DFT results

Task: estimate the PBEsol result for AuCuS (Cmcm).
Answer: Debye temperature derived from elastic moduli 197.3 K

Task: estimate the HSE06 result for Cd2MnI5Cl (Cm, No. 8) (uniaxial strain ε = +3% along [100]).
Answer: computed band gap 3.03 eV

Q: What does r²SCAN shifted to the HSE06 gap give for ZnAs2 (P21/c)?
A: The long-wavelength refractive index is 3.29, the ion-clamped dielectric constant is 10.8, the index of refraction at 589 nm is 3.73, the long-wavelength Δn is 0.257, the birefringence Δn at 589 nm is 0.419 and the direct optical absorption onset E_onset at 1 μm⁻¹ is 1.03 eV.

Task: estimate the r²SCAN+rVV10 result for La2GeI2 (R-3m, No. 166) (temperature: 300 K).
Answer: median mean free path (MFP) of heat-conducting phonons 32 nm, median velocity of the phonons responsible for heat conduction 1.5 km/s and median relaxation time τ of the heat carriers 19 ps

Q: What does r²SCAN give for WCo4Ni15 (P4/mmm)?
A: The average volume per atom is 10.9 Å3/atom.

Task: estimate the r²SCAN+rVV10 result for RbBC8 (P-6, No. 174).
Answer: net magnetic moment μ 0.00 Bohr magnetons per atom

Task: estimate the r²SCAN result for MgInGa14 (Amm2).
Answer: free-carrier plasma frequency 7.43 eV, Fermi velocity vF (rms) 10.3 ×10⁵ m/s, λ × ρ0 9.80 ×10⁻¹⁶ Ω m², min. plasma freq. 6.26 eV, largest principal plasma frequency 8.15 eV and electrical resistivity times electron mean free path (ρ·λ) for transport along the best axis 8.61 ×10⁻¹⁶ Ω m²

Q: What does r²SCAN give for CaRhIrGa2 (P4/nmm, No. 129) (remark: metallic, and in good metals electrons carry most of the heat)?
A: The Pugh ratio (K/G) is 3.96, the longitudinal acoustic velocity is 4.38 km/s, the transverse wave speed cT is 1.90 km/s, the Debye sound velocity vD is 2.15 km/s, the θD is 244 K and the κ_min is 0.66 W/mK.

Q: What does r²SCAN+rVV10 give for Mg2CrBi (Cmcm, No. 63)?
A: The formation enthalpy is -0.12 eV per atom.

Task: estimate the r²SCAN+rVV10 result for TaB(111) [Cmcm] deposited on Te(10-10) [P3_121] (remark: this method failed a lab check: work of separation).
Answer: work of separation (WoS) 2.04 J/m2

Task: estimate the r²SCAN with HSE06 band edges result for the Ni5Ga3/AlGaN2(10-10) interface (remark: this method failed its lab check).
Answer: Schottky barrier to the conduction band 1.88 eV and Schottky barrier to the valence band 2.30 eV

Task: estimate the r²SCAN with HSE06 band edges result for a P_S center in RbBS3 (P2_1/c, No. 14) (4e position (0.43, 0.68, 0.67), grown under conditions most conducive to this defect).
Answer: E_form (EF at midgap) 1.77 eV

Task: estimate the Boltzmann equation in r²SCAN result for Y2AuSe (R-3m, No. 166) (temperature: 300) (remark: without scattering by electrons; metallic, and in good metals electrons carry most of the heat; the lattice part leaves out scattering by electrons, so may be too high).
Answer: r2SCAN direction-averaged lattice thermal conductivity κL at room temperature 3.73 W/mK, lattice contribution to the thermal conductivity along the least conducting axis at room temperature, calculated by solving the BTE with the r²SCAN functional 3.49 W/mK and max/min LTC anisotropy at room temperature (DFT-r2SCAN + BTE) 1.21

Q: What does r²SCAN give for SrPd2SnAs (P4/nmm)?
A: The electric field gradient Vzz at Sr is -1.49 ×10²¹ V/m², the Sr quadrupolar asymmetry parameter ηQ is 0.00, the unsigned quadrupole coupling constant (QCC) of Sr is 11.0 MHz, the position of the highest-frequency peak in the strontium NQR spectrum is 1.83 MHz, the electric field gradient Vzz at Sn is 1.48 ×10²¹ V/m² and the Sn quadrupolar asymmetry parameter ηQ is 0.00.

Q: What does r²SCAN give for GdIrCu (Imma, No. 74)?
A: The small-sphere absorption in water over the 400–700 nm range is 13 μm²/μm³ and the small-sphere absorption in water over the 700–1350 nm range is 4.3 μm²/μm³.

Q: What does r²SCAN+DMFT at 600 K give for NaMg5Ni2O8 (Immm, No. 71) (double counting: following, bands: r2scan, kelvin: 600)?
A: The DMFT magnetic-ion character of the band-edge states (lesser of the two edge values, 0 if there is no gap or a broad band defines it) is 49 %.

Task: estimate the LDA result for VMo3 (Fm-3m).
Answer: lowest Γ-point phonon frequency excluding acoustic modes (imaginary reported as negative) 226.5 1/cm

Q: What does r²SCAN+rVV10 give for BaSrZnP2 (Cmc21)?
A: The average on-site force constant of Ba is 70 N/m, the average on-site force constant of Sr is 100 N/m, the average on-site force constant of Zn is 66 N/m and the average on-site force constant of P is 99 N/m.

Task: estimate the r²SCAN result for Sr4O(SeO3)Se2 (Pm, No. 6).
Answer: energy above hull (E_hull) 116 meV atom⁻¹, atomisation energy per atom 4.60 eV per atom and ρ_calc 4.44 g/cc

Q: What does r²SCAN+rVV10 give for rock-salt tin monoselenide (Fm-3m, No. 225)?
A: The bulk modulus K is 56 GPa.
Measurements on SnSe (alpha-SnSe, GeS type, orthorhombic Pnma) find a bulk modulus of 31.1 GPa (synchrotron powder XRD in DAC).

Task: estimate the r²SCAN result for BaGa2SiS6 (P1, No. 1).
Answer: electric field gradient Vzz at Ba 1.66 ×10²¹ V/m², Ba quadrupolar asymmetry parameter ηQ 0.96, unsigned quadrupole coupling constant (QCC) of Ba 9.46 MHz, position of the highest-frequency peak in the barium NQR spectrum 5.40 MHz, electric field gradient Vzz at Si 0.61 ×10²¹ V/m² and Si quadrupolar asymmetry parameter ηQ 0.26

Q: What does LDA give for In3P2O8 (I-43d, No. 220)?
A: The computed largest eigenvalue gap in the neighborhood of the Fermi level is 3.134 eV and the computed energy of the lowest unoccupied state relative to the highest occupied state is 3.134 eV.

Q: What does r²SCAN give for La2B5 (P2_1/c, No. 14)?
A: The magnetization is 0.027 T and the spin polarisation at the Fermi level is 16 %.

Task: estimate the r²SCAN+rVV10 result for SrSn2Bi (P4/mmm).
Answer: product of resistivity and electron mean free path along the least favourable axis 12.5 ×10⁻¹⁶ Ω m²

Q: What does r²SCAN give for ScCoNiSn (F-43m)?
A: The net magnetic moment μ is 0.49 Bohr magnetons per atom.

Q: What does PBEsol give for Rb2KNaCu2As2 (Pm)?
A: The hole effective mass (harmonic mean over directions) is 1.595 m_e.

Q: What does r²SCAN give for NaGaS2 (I-42d, No. 122)?
A: The ρ_calc is 2.87 g/cc and the atomisation energy per atom is 3.58 eV per atom.

Task: estimate the LDA result for the (110) surface of MoIr3Al2 (P4/mmm) (4.1 Å film).
Answer: E_vac − EF 5.19 eV

Task: estimate the r²SCAN result for ScCu5Sn2 (P4/mmm, No. 123).
Answer: density of states at the Fermi level with spin-orbit coupling 0.32 per eV per atom

Q: What does r²SCAN give for Co2Ni2Cu (P-3m1, No. 164)?
A: The elastic constant C11 is 366 GPa, the elastic constant C12 is 151 GPa, the elastic constant C13 is 113 GPa, the elastic constant C33 is 380 GPa, the elastic constant C44 is 77.9 GPa and the elastic constant C14 is 27.8 GPa.

Task: estimate the r²SCAN+rVV10 result for minyulite (KAl2(PO4)2F·4H2O).
Answer: rms displacement of O along the a axis at 298 K 0.095 Å, r.m.s. amplitude of vibration of oxygen parallel to the b axis at 298 K 0.103 Å, O c-axis RMS displacement at 298 K 0.096 Å, rms displacement of F along the a axis at 298 K 0.090 Å, r.m.s. amplitude of vibration of fluorine parallel to the b axis at 298 K 0.096 Å and F c-axis RMS displacement at 298 K 0.091 Å

Task: estimate the r²SCAN result for LaPd2InGa2 (P-3m1, No. 164).
Answer: electric field gradient Vzz at Ga 2.64 ×10²¹ V/m², Ga quadrupolar asymmetry parameter ηQ 0.00, unsigned quadrupole coupling constant (QCC) of Ga 10.9 MHz and position of the highest-frequency peak in the gallium NQR spectrum 5.47 MHz